* Zr4ZnSn (space group I422): DFT (PBEsol) E_f -0.34 eV/atom
* In9B (space group C2/m): r2SCAN meta-GGA E_f 0.04 eV/atom
* Ge2NNi2Sr2 (space group #12): r2SCAN meta-GGA E_f -0.57 eV/atom
* WMoTeSe3 (space group Cm): HSE06 hybrid DFT E_f -0.56 eV/atom
* Ag3CdHg2P3S12 (space group #5): HSE06 hybrid DFT E_f -0.32 eV/atom
* B2C6Ca (space group #42): r2SCAN meta-GGA E_f -0.21 eV/atom
* As3Cs3CuNaSi (space group #174): r2SCAN+rVV10 E_f -0.47 eV/atom
* CsCl-type AuSc: RPBE E_f -0.80 eV/atom; vs lab value: formation enthalpy = -152 kJ/mol